LDA gives double perovskite Cs2AgAuCl6 (space group I4/mmm, tetragonal) (uniaxial [001] strain of +2.4%) a mean atomic volume of 27 Å³ per atom. Experiment gives unstrained Cs2AgAuCl6 (I4/mmm) a volume of 29.98 Å³/atom (diffraction). HSE12s predicts that the Sc-Au-In compound ScAuIn (space group P-62m, hexagonal) has a mean atomic volume of 20 Å³ per atom. HSE12s gives the La-Au-Ga compound LaAuGa6 (space group P4/mmm, tetragonal) (at a pressure of 10 GPa) a mean atomic volume of 18 Å³ per atom. MS-B86bl gives double perovskite Cs2AgAsCl6 a mean atomic volume of 30 Å³ per atom. PET-MAD-S 1.6 (machine-learned potential) predicts that Sn3Si2C3 (space group Fmm2) has a mean atomic volume of 18 Å³ per atom. CHGNet 0.3.0 (machine-learned potential) predicts that the Zr-Pt-Al compound ZrPtAl (space group P-62m, hexagonal) (uniaxial [1-100] strain of -3%) has a mean atomic volume of 18 Å³ per atom. r2SCAN predicts that the gallium oxide Ga2O3 (space group Pnnm, orthorhombic) has a mean atomic volume of 14 Å³ per atom. Experiment gives Ga2O3 (C2/m) a volume of 10.44 Å³/atom (273 K, diffraction). r2SCAN+rVV10 predicts that the silver gold telluride AgAuTe (space group C2/m, monoclinic) has a mean atomic volume of 24 Å³ per atom. r2SCAN+rVV10 gives C3H7ClFN (space group P21/c, monoclinic) a mean atomic volume of 9 Å³ per atom. Experiment gives it a volume of 9.50 Å³/atom (93 K, diffraction). r2SCAN+rVV10 gives the barium indium nitride Ba3InN (space group P-1, triclinic) a mean atomic volume of 38 Å³ per atom. MACE-MPA-0 (machine-learned potential) predicts that ordered Ta0.5Nb0.5N (space group Cm, monoclinic) has a mean atomic volume of 13 Å³ per atom. r2SCAN gives the Y-Mg-Cu compound Y2MgCu3 (space group P-3m1, trigonal) a mean atomic volume of 19 Å³ per atom. HSE06 predicts that the lithium lutetium telluride LiLuTe2 (space group P3m1, trigonal) has a mean atomic volume of 30 Å³ per atom. r2SCAN+rVV10 gives Cs12NbIn6As9 (space group P-1) a mean atomic volume of 36 Å³ per atom. In experiments on it, the volume is 36.54 Å³/atom (293 K, diffraction). r2SCAN predicts that the nickel nitride Ni9N (space group R3, rhombohedral) has a mean atomic volume of 10 Å³ per atom. r2SCAN+rVV10 gives the silver bromide AgBr (space group P4/nmm, tetragonal) a mean atomic volume of 24 Å³ per atom. When AgBr (Fm-3m) is measured, the volume is 24.07 Å³/atom (diffraction). r2SCAN+rVV10 gives SiTe (space group R3m, rhombohedral) a mean atomic volume of 25 Å³ per atom. optB88-vdW predicts that the Ti-Mo-Al compound Ti3Mo2Al (space group P4/mmm, tetragonal) (at a pressure of 12 GPa) has a mean atomic volume of 15 Å³ per atom. CHGNet 0.3.0 (machine-learned potential) predicts that chalcopyrite CuGaS2 (space group I-42d) (-1% uniaxial strain along [110]) has a mean atomic volume of 19 Å³ per atom. In experiments on unstrained CuGaS2 (I-42d), the volume is 18.75 Å³/atom (diffraction). PBEsol predicts that the calcium nickel fluoride CaNiF6 (space group R-3, rhombohedral) has a mean atomic volume of 13 Å³ per atom. r2SCAN predicts that the magnesium platinum telluride MgPt5Te (space group P4/mmm, tetragonal) has a mean atomic volume of 17 Å³ per atom. r2SCAN gives the chromium iron aluminum boride CrFeAlB2 (space group Amm2, orthorhombic) a mean atomic volume of 9 Å³ per atom. r2SCAN predicts that Zr2N2Po (space group I4/mmm) has a mean atomic volume of 18 Å³ per atom. PBEsol predicts that Sc3MnNi2 (space group P4/mmm) has a mean atomic volume of 15 Å³ per atom.